DFT results

| crystal | symmetry | system | expt. | method | mean atomic volume [Å^3/atom] |
|---|---|---|---|---|---|
| AgAuSn | R3m | - | - | r²SCAN | 20.5 |
| Zn₄AuCu₃ | Im3̄m | - | - | r²SCAN | 13.4 |
| Ga₃Li | Pm3̄m | - | - | PET-OMAD-S (machine-learned potential) | 15.9 |
| Ru₂LaSi₂ | I4/mmm | - | - | PET-OMAD-S (machine-learned potential) | 17.4 |
| CdZr(BO3)2 | P312 | - | - | r2SCAN+rVV10 | 11.0 |
| Ni₃NaO₆Br | P3 | - | - | r2SCAN+rVV10 | 13.6 |
| ScAuGe | P63mc | -3% biaxial strain in the (0001) plane | unstrained ScAuGe (P63mc): volume 18.34 Å³/atom (diffraction) | GGA-PBEsol | 17.6 |
| hexagonal NbB₂ | - | 2 GPa | - | r²SCAN | 9.2 |